{"formula": "Zr7Ni3", "sg": "P63mc, No. 186", "xc": "r2SCAN", "V/N [Å^3/atom]": 20}
{"formula": "L12 Fe3Pt", "case": "+3% uniaxial deformation along [110]", "xc": "MACE-MPA-0 (machine-learned potential)", "V/N [Å^3/atom]": 13, "expt.": "unstrained Fe3Pt (Pm-3m): volume 12.97 Å³/atom (diffraction)"}
{"formula": "TiPtGeSi", "sg": "Pmn21, No. 31", "xc": "LDA", "V/N [Å^3/atom]": 15}
{"formula": "PuRu2", "sg": "Fd-3m, No. 227", "xc": "PBEsol", "V/N [Å^3/atom]": 17, "expt.": "volume 17.38 Å³/atom (diffraction)"}
{"formula": "BaPo", "sg": "Fm-3m", "xc": "PBEsol", "V/N [Å^3/atom]": 44}
{"formula": "Au3Ag4Si", "sg": "P4/mmm, No. 123", "case": "at 9 gigapascals", "xc": "r2SCAN", "V/N [Å^3/atom]": 16}
{"formula": "Zr4CoSi", "sg": "I422, No. 97", "xc": "r2SCAN", "V/N [Å^3/atom]": 19}
{"formula": "SrMgZn2Al2", "sg": "P-3m1, No. 164", "xc": "MACE-MPA-0 (machine-learned potential)", "V/N [Å^3/atom]": 22}
{"formula": "Au2In2SnSb", "sg": "P-4m2", "xc": "PBEsol", "V/N [Å^3/atom]": 24}
{"formula": "Li2C2O2N8·4H2O", "sg": "P-1", "xc": "r²SCAN+rVV10", "V/N [Å^3/atom]": 9}
{"formula": "TlSnSbBr6", "sg": "P312, No. 149", "xc": "PET-OMAD-S (machine-learned potential)", "V/N [Å^3/atom]": 37}
{"formula": "AgTiRuO6", "sg": "Cmmm, No. 65", "xc": "r2SCAN", "V/N [Å^3/atom]": 11}
{"formula": "La5As2O10Cl", "sg": "C2/m", "xc": "r2SCAN", "V/N [Å^3/atom]": 17}
{"formula": "KPbTa2O6", "sg": "Fm-3m, No. 225", "xc": "MS2", "V/N [Å^3/atom]": 13}
{"formula": "C6H13ClN2", "sg": "Cmc21", "case": "at 3 GPa", "xc": "HSE06+D3(BJ)", "V/N [Å^3/atom]": 7, "expt.": "C6H13ClN2 (Cmc21) at ambient pressure: volume 8.63 Å³/atom (295 K, diffraction)"}
{"formula": "Cd5ZnS4Te2", "sg": "P3m1, No. 156", "xc": "PET-OMat-S (machine-learned potential)", "V/N [Å^3/atom]": 28}